Calculated properties

[PET-MAD corrected by r2SCAN, by thermodynamic integration] niobium diantimonide (NbSb2) (C2/m): ΔH_fus (DFT-corrected potential) = 102.0 kJ/mol, ΔV_fus/V (interatomic potential with DFT correction) = 23.2 %, melting point = 1437 K
[DFT-PBEsol] ordered CdTe₀.₂₅Se₀.₇₅ (Cm): mean coefficient of linear thermal expansion at T = 300 K = 3.055 ppm/°C, thermodynamic Grüneisen parameter γth at 300 K = 0.330, constant-pressure heat capacity at 300 K = 48.34 J/(mol K), standard entropy at 298.15 K = 89.38 J/(mol K)
[r2SCAN, quasi-harmonic to first order, at constant pressure] ScBC (P63/mmc): heat capacity at constant pressure at 300 K (r2SCAN) = 46.2 J/(mol K)
[a learned potential, harmonic, on a structure that the potential relaxed and DFT didn't] Ba₂ZnTeO₆ (Fm3̄m): first phononic band gap edge ratio from a machine-learned interatomic potential (upper/lower, 1 when there is no gap) = 1.07, zero-point vibrational energy (ZPVE) from a machine-learning interatomic potential = 58.2 meV atom⁻¹, vibrational entropy at 298 K from a machine-learning potential = 228 J/(mol K)
[DFT-PBEsol] gamma-TiAl (P4/mmm): mean coefficient of linear thermal expansion at T = 300 K = 9.197 ppm/°C, thermodynamic Grüneisen parameter γth at 300 K = 1.386, constant-pressure heat capacity at 300 K = 46.14 J/(mol K), standard entropy at 298.15 K = 49.02 J/(mol K); vs measured: TiAl (δ): standard entropy = 52.3 J/(mol K) (298 K); TiAl (L1_0, P4/mmm): linear thermal expansion coefficient = 11 10⁻⁶/K
[PBEsol, quasi-harmonic to first order, at constant pressure] rosiaite-type strontium metaantimonate (SrSb2O6): Cp at 300 K (PBEsol) = 171.0 J/(mol K)
[DFT-PBEsol] MgCu2-type CaAl₂: lowest optical phonon frequency at Γ (imaginary shown as negative) = 183.7 1/cm, mean coefficient of linear thermal expansion at T = 300 K = 15.96 ppm/°C, thermodynamic Grüneisen parameter γth at 300 K = 1.526, constant-pressure heat capacity at 300 K = 71.79 J/(mol K), standard entropy at 298.15 K = 85.50 J/(mol K); vs measured: standard entropy = 85.4 J/(mol K) (298 K)
[PET-OMAD-S (machine-learned potential)] GaAl₂N₃ (P3m1): standard entropy at 298.15 K = 75.96 J/(mol K)
[a learned potential, harmonic, on a structure that the potential relaxed and DFT didn't] Ca4BiAsI2 (R-3m): first phononic band gap edge ratio from a machine-learned interatomic potential (upper/lower, 1 when there is no gap) = 1, zero-point vibrational energy (ZPVE) from a machine-learning interatomic potential = 22.5 meV atom⁻¹, vibrational entropy at 298 K from a machine-learning potential = 341.6 J/(mol K)
[harmonic phonons (r2SCAN+U, with PBE+U's Born charges)] Li2NiF4 (Pbam): r2SCAN+U vibrational entropy S_vib at 298 K = 144.9 J/(mol K), wavenumber of the softest cell-doubling mode from r²SCAN+U (negative when imaginary) = 45 1/cm, ratio of upper to lower edge of the lowest phonon band gap (r2SCAN+U, 1 if no gap) = 1, max. phonon frequency at q = 0 (r2SCAN+U, without NAC) = 584 1/cm, lowest phonon frequency ω_min in r2SCAN+U (negative if imaginary, otherwise set to 0) = 0 1/cm, r2SCAN+U frequency of the lowest zone-center optical mode (imaginary reported as negative) = 56 1/cm
[DFT-PBEsol] scheelite SrWO4 (I41/a): lowest optical phonon frequency at Γ (imaginary shown as negative) = 67.58 1/cm, mean coefficient of linear thermal expansion at T = 300 K = 11.74 ppm/°C, thermodynamic Grüneisen parameter γth at 300 K = 1.136, constant-pressure heat capacity at 300 K = 116.58 J/(mol K), standard entropy at 298.15 K = 141.78 J/(mol K); vs measured: linear thermal expansion coefficient = 10 10⁻⁶/K (scheelite, single crystal, along b), heat capacity = 31.413 cal/(mol K) (298 K), standard entropy = 138 J/(mol K) (tetragonal, 298 K)
[r2SCAN, harmonic] delafossite copper indium oxide (CuInO2): r2SCAN ratio of the top to the bottom of the first phonon gap (1 if gapless) = 1.11, r2SCAN zero-point vibrational energy = 57.9 meV atom⁻¹, r2SCAN vibrational entropy at 298 K = 95.6 J/(mol K)
[PET-OMAD-S (machine-learned potential)] niobium iron antimonide (NbFeSb) (F4̄3m): mean coefficient of linear thermal expansion at T = 300 K = 8.892 ppm/°C, thermodynamic Grüneisen parameter γth at 300 K = 1.890, constant-pressure heat capacity at 300 K = 70.11 J/(mol K), standard entropy at 298.15 K = 87.33 J/(mol K); vs measured: linear thermal expansion coefficient = 9 10⁻⁶/K (polycrystal, 99% dense, 300 to 1073 K, push-rod dilatometer)
[DFT-PBEsol] matlockite-type SrFCl (P4/nmm): lowest optical phonon frequency at Γ (imaginary shown as negative) = 104.6 1/cm, mean coefficient of linear thermal expansion at T = 300 K = 22.14 ppm/°C, basal-plane linear expansion coefficient α⊥ at 300 K = 26.07 ppm/°C, linear expansion coefficient α∥c at 300 K = 14.29 ppm/°C, thermodynamic Grüneisen parameter γth at 300 K = 1.798, constant-pressure heat capacity at 300 K = 72.33 J/(mol K)
[PET-OMAD-S (machine-learned potential)] lead(II) fluoride (PbF2) (Fm3̄m): mean coefficient of linear thermal expansion at T = 300 K = 34.60 ppm/°C, thermodynamic Grüneisen parameter γth at 300 K = 3.127, constant-pressure heat capacity at 300 K = 78.09 J/(mol K), standard entropy at 298.15 K = 114.48 J/(mol K); vs measured: linear thermal expansion coefficient = 25.4 10⁻⁶/K (295 K, X-ray diffraction), Grüneisen parameter = 2.08 (fluorite, thermal expansion data), heat capacity = 74.266 J/(mol K) (β, 298.15 K), standard entropy = 114.43 J/(mol K) (beta)
[PBEsol, quasi-harmonic to first order, at constant pressure, with the electrons' part, if any] CsKSrWO₅ (P4/nmm): Cp at 300 K (PBEsol) = 190.8 J/(mol K)